Computed values

formula & symmetry & case & measured & functional & remark & result \\
\hline
SiTeS & P2₁/c, No. 14 & - & - & r²SCAN+rVV10 and r²SCAN & - & electron Fröhlich coupling constant 0.514; electron polaron binding energy Ep 25 meV; electron polaron mass 0.85 m_0; ⟨ħω_LO⟩ 47 meV \\
Ca₄Pd & Pm3̄m, No. 221 & - & - & SCAN+rVV10 & - & formation enthalpy -0.33 eV per atom \\
oP10-FeB₄ & - & - & - & DFT-r2SCAN & - & imaginary part of the interband dielectric function at 0.5 eV 29; imaginary part of the interband dielectric function at 0.75 eV 21; imaginary part of the interband dielectric function at 1 eV 17; imaginary part of the interband dielectric function at 1.25 eV 16; imaginary part of the interband dielectric function at 1.5 eV 11; imaginary part of the interband dielectric function at 2 eV 5.3 \\
beta-Si₃N₄ & P6₃/m, No. 176 & complex formed by carbon incorporated on the nitrogen sublattice and antisite silicon on the nitrogen sublattice & - & DFT-HSE06 & the host may rearrange around C_N–Si_N(+4); C_N–Si_N(+4) may not be converged; the host may rearrange around C_N–Si_N(+2) & transition level (+4/+2) above Ev 0.06 eV; transition level (+4/+2) below Ec 5.72 eV \\
SrH2S2 & - & sheet, two layers, parallel, H over Sr & - & HSE12s & - & computed lowest direct bandgap 4.863 eV \\
AlTaVO₆ & P4₂nm, No. 102 & - & - & r²SCAN+U & - & formation enthalpy -3.00 eV per atom \\
Co(0001) on LiCl(110) (rock salt structure) & - & - & - & r²SCAN+rVV10 & this method failed a lab check: a work of adhesion's change between two substrates & work of interfacial separation per unit area 0.64 J/m2; Wad (capped at 2γ_metal) 0.64 J/m2; contact angle (CA) 138 degrees \\
Ba3Zn2As4 & C2/m & holes & - & r²SCAN + SOC & The undoped crystal's own electrons and holes change the coefficient by 10 μV/K or more up to 10²⁰ per cm³ at 300 K, up to 10²⁰ at 600 K and up to 10²⁰ at 900 K, and the second set's often at heavier doping and lower temperature too. Those values, of which some even have their sign reversed, hang on the overlap, and on giving electrons and holes the same relaxation time. r2SCAN can close a real gap. HSE06 gives these bands no gap & Seebeck coefficient S at T = 300 K and doping concentration 1e+18 cm⁻³ -8 uV/K; Seebeck coefficient S at T = 300 K and doping concentration 1e+19 cm⁻³ -4 uV/K; Seebeck coefficient S at T = 300 K and doping concentration 1e+20 cm⁻³ 31 uV/K; Seebeck coefficient S at T = 300 K and doping concentration 1e+21 cm⁻³ 10 uV/K \\
NbPdAl & I4mm, No. 107 & - & - & DFT-r2SCAN & - & hyperbolic window width 0.00 eV; mean imaginary dielectric constant ε₂ due to interband transitions at wavelengths of 800 to 2500 nm 31 \\
HgZnSe2 & P1 & neutral Zn vacancy (site 1 of 2), 32-atom cell, from the pure elements & - & PET-OMAD-S (machine-learned potential) & - & ΔEf 2.73 eV \\
Fr₂KMo₃F₁₂ & R3̄m, No. 166 & - & - & r²SCAN+U & - & Vzz(Mo) -11.2 ×10²¹ V/m²; EFG asymmetry (Mo) 0.26; magnitude of CQ(Mo) 5.98 MHz; highest ν_NQR(Mo) 1.77 MHz \\
TiF₂ & P4₂/mnm, No. 136 & - & - & DFT-r2SCAN & - & largest atomic magnetic moment 1.35 μB; μ0M 0.00 T; E(lowest non-FM order) − E(FM) -5 meV per magnetic atom \\
CeRhAs & Pnma, No. 62 & - & - & DFT-r2SCAN & - & rms vibrational amplitude of Ce in the a direction at 298 K 0.086 Å; rms vibrational amplitude of Ce in the b direction at 298 K 0.095 Å; root mean square atomic displacement (Ce, ∥ c, 298 K) 0.093 Å; rms vibrational amplitude of Rh in the a direction at 298 K 0.153 Å; rms vibrational amplitude of Rh in the b direction at 298 K 0.092 Å; root mean square atomic displacement (Rh, ∥ c, 298 K) 0.099 Å \\
BiZr₄Te₃ & Pmmn, No. 59 & - & - & DFT-r2SCAN & - & shear modulus G 28 GPa; Young's modulus (Y) 67 GPa \\
Cs4Ca3Cl10 & I4/mmm & - & - & r²SCAN+rVV10 shifted to the HSE06 gap & - & lowest photon energy with direct absorption coefficient α_dir ≥ 1 μm⁻¹ 6.83 eV; computed blueshift of the absorption onset from the bandgap 0.18 eV; lowest photon energy with direct absorption coefficient α_dir ≥ 10 μm⁻¹ 7.33 eV; direct optical absorption coefficient α at λ = 589 nm 0.00 per μm; theoretical maximum power conversion efficiency of a 0.5 μm thick solar cell from direct absorption 0.0 % \\
ordered PtS₀.₅Se₀.₅ & P4̄m2, No. 115 & - & - & DFT-HSE06 & - & computed energy gap 1.36 eV \\
Bi₂WO₆ & Aea2, No. 41 & - & Bi2WO6 (Pca21): volume = 13.55 Å³/atom (diffraction) & DFT-r2SCAN & - & average volume per atom 14.0 Å^3/atom \\
W3Mo & Immm & - & - & DFT-r2SCAN & - & shear modulus G 153 GPa; Young's modulus (Y) 393 GPa; Poisson's ratio (μ) 0.29; mass per unit volume 17 g cm⁻³; bulk modulus −V(∂P/∂V) 309 GPa; A^U 0.05 \\
Ba₂CuPtO₆ & P3̄m1, No. 164 & - & - & r²SCAN+U & - & Vzz(Ba) 12.1 ×10²¹ V/m²; EFG asymmetry (Ba) 0.00; magnitude of CQ(Ba) 69.3 MHz; highest ν_NQR(Ba) 34.6 MHz; Vzz(Cu) 3.29 ×10²¹ V/m²; EFG asymmetry (Cu) 0.00 \\
AgFeV₂O₇ (010) surface & P1̄, No. 2 & terminated by O over AgFeO₂, O and O & - & r²SCAN+U & - & m_loc of the uppermost Fe sites 3.87 μB \\
Cs3AlGe2O7 & C2/c & - & - & DFT-r2SCAN & - & Cs-projected mean phonon frequency 62 1/cm; Al-projected mean phonon frequency 479 1/cm; Ge-projected mean phonon frequency 295 1/cm; O-projected mean phonon frequency 438 1/cm \\
RbLi₂SbBr₆ & R3̄, No. 148 & lead incorporated on the antimony sublattice, 1 of 4 replaced & - & DFT-HSE06 & - & ΔE_sub 0.17 eV \\
Sc₈P₃NSe₄ & R3̄m, No. 166 & - & - & DFT-r2SCAN & - & real dielectric function ε1(633 nm) 6.7; imaginary dielectric function ε2(633 nm) 6.0 \\
EuNi2Ge2 & I4/mmm & - & - & DFT-r2SCAN & - & magnitude of CQ(Ni) 0.201 MHz; highest ν_NQR(Ni) 0.101 MHz; Vzz(Ge) 9.27 ×10²¹ V/m²; EFG asymmetry (Ge) 0.00; magnitude of CQ(Ge) 43.9 MHz; highest ν_NQR(Ge) 7.32 MHz \\